Formula & Space group & Case & lab value & Theory & Remark & Result \\
\hline
Ni2ScTh2 & P4/mbm, No. 127 & - & - & r2SCAN meta-GGA & - & interband contribution to ε2 at 0.5 eV 94; interband contribution to ε2 at 0.75 eV 64; interband contribution to ε2 at 1 eV 54; interband contribution to ε2 at 1.25 eV 45; interband contribution to ε2 at 1.5 eV 32; interband contribution to ε2 at 2 eV 23 \\
UPt3 & P63/mmc & - & ordered moment = 0.03 μB (hexagonal, single crystal, for U, neutron diffraction) & r2SCAN meta-GGA & - & largest site-resolved magnetic moment 1.74 μB; magnetisation μ0M 0.31 T; absolute DOS spin polarization at EF 77 %; ferromagnetic stabilization energy relative to the lowest competing magnetic order 14 meV per magnetic atom \\
InLaO3 & P63cm, No. 185 & - & - & r2SCAN meta-GGA & signs depend on the cell's orientation & piezo constant e15 0.02 C m⁻²; piezo constant e31 -0.08 C m⁻²; piezo constant e33 0.28 C m⁻² \\
SrRuIrGa2 & I-4m2 & neutral Ir-on-Ga antisite, 25-atom cell & - & r2SCAN meta-GGA & - & mean outward displacement of first-shell atoms from the defect site -0.063 Å; largest displacement of a host atom 0.141 Å \\
O12P3TlZr2 & R-3c, No. 167 & calculated at 300 K & - & r2SCAN meta-GGA & - & third-order force as a percentage of the second-order force for classical thermal displacements 13 \\
FNa5Nd4O16Si4 & I-4, No. 82 & S(F) & - & r2SCAN with HSE06 band edges & further charges may be stable & PL FWHM (300 K, electron capture, initial charge 0) 0.74 eV \\
LuNi5 & P6/mmm & - & - & r2SCAN meta-GGA & - & DOS near EF (about ±0.2 eV) 0.736 states/eV per atom; DOS spin polarization near EF -52.11 %; largest single-site spin moment (m_max) 0.456 μB \\
Rb2BePo2 & Ibam & - & - & r2SCAN+rVV10 & - & computed E_gap 2.02 eV \\
AlCuPt2 & Pmmm, No. 47 & Li(Cu), on 1 of 8 sublattice sites & - & DFT (PBEsol) & - & substitutional energy -0.87 eV \\
Hf3NbRu2Zn2 & I4mm & - & - & PET-OMAD-S (machine-learned potential) & - & formation energy from the elements -0.33 eV per atom \\
FeGaIrSc & F-43m, No. 216 & - & - & BEEF-vdW & - & single-crystal elastic constant C12 127.9 GPa; single-crystal elastic constant C44 81.04 GPa; largest single-site spin moment (m_max) 1.016 μB; Hill-averaged Poisson ratio 0.323; polycrystalline longitudinal elastic wave velocity vl 4.853 km s⁻¹; polycrystalline transverse sound velocity 2.483 km s⁻¹ \\
La3MgO & Imm2, No. 44 & - & - & r2SCAN+rVV10 & - & Vzz(Mg) -0.32 ×10²¹ V/m²; asymmetry parameter η of the Mg EFG tensor 0.80; magnitude of the Mg quadrupole coupling constant 1.52 MHz; position of the highest-frequency peak in the magnesium NQR spectrum 0.416 MHz; Vzz(O) 3.44 ×10²¹ V/m²; asymmetry parameter η of the O EFG tensor 0.08 \\
Ca3MgSe8Y3 & R-3m, No. 166 & - & - & r2SCAN+rVV10 & - & 450 nm reflectance 20 %; 550 nm reflectance 17 %; 633 nm reflectance 14 %; 650 nm reflectance 13 % \\
AgCN4H4 & P-1, No. 2 & electron carriers & - & r2SCAN+SOC & - & maximum PF/τ at 300 K 10 ×10¹⁰ W/(m K² s); maximum PF/τ at 600 K 21 ×10¹⁰ W/(m K² s); maximum PF/τ at 900 K 24 ×10¹⁰ W/(m K² s) \\
Ba2InO5Tl & Ima2, No. 46 & - & - & r2SCAN meta-GGA & - & conduction-band density-of-states effective mass 0.29 m₀; conduction-band effective DOS at 300 K 3.8e+18 cm⁻³; splitting between the lowest and second-lowest conduction bands 1.66 eV; valence-band hole effective mass 0.73 m₀; effective hole mass for density of states calculations 1.8 m₀; effective density of states at the valence band edge at 300 K 6e+19 cm⁻³ \\
AuMnPd14 & P4/mmm, No. 123 & - & - & r2SCAN meta-GGA & - & abs(m_spin) on Mn (SOC) 4.24 μB; spin contribution to the total magnetic moment with SOC 8.36 μB per formula unit \\
AuB2Rh5Sc2 & P4/mbm, No. 127 & - & - & r2SCAN meta-GGA & - & atomic volume 13.7 A^3/atom \\
H2PdRb & Cmcm, No. 63 & - & - & r2SCAN meta-GGA & - & 4d-projected local density of states at the Fermi level per eV per palladium atom 0.11; 1s-projected local density of states at the Fermi level per eV per hydrogen atom 0.068 \\
SiGe(001) contacted by Ti3Rh5 & - & - & - & r2SCAN with HSE06 band edges & this method failed its lab check & Schottky barrier height for electrons 0.67 eV; Schottky barrier height for holes 0.36 eV \\
amorphous Zn79Ge21 oxide & - & - & - & r2SCAN+rVV10 & a learned potential made the glass; this method failed its lab check; its conductivities tend to be low & thermal conductivity at 300 K from Allen-Feldman theory 0.716 W/m-K; α(300 K) 0.275 mm²/s \\
ordered CdIn0.5Ga1.5O4 & R-3m, No. 166 & - & - & DFT (PBEsol) & - & single-crystal elastic constant C33 302.6 GPa; single-crystal elastic constant C44 47.15 GPa; Hill-averaged Poisson ratio 0.348; polycrystalline longitudinal elastic wave velocity vl 5.905 km s⁻¹; polycrystalline transverse sound velocity 2.854 km s⁻¹; elastic-constant Debye temperature TD 417.2 K \\
C6H12N2PdS4 & P-1, No. 2 & ε_biax = -2% in the (100) plane & - & rVV10 & - & atomic volume 11.0 A^3/atom \\
(011) Bi2Ti surface & Fddd, No. 70 & - & - & r2SCAN meta-GGA & - & surface energy σ 0.64 J/m2 \\
monoclinic STa6 & - & V(Ta)×, Wyckoff site 8f, x = 0.06, y = 0.34, z = 0.59, Ta-rich chemical potential & - & r2SCAN meta-GGA & - & energy of formation with atoms fixed at their unrelaxed positions 3.30 eV; ΔM_tot 0.0 μB \\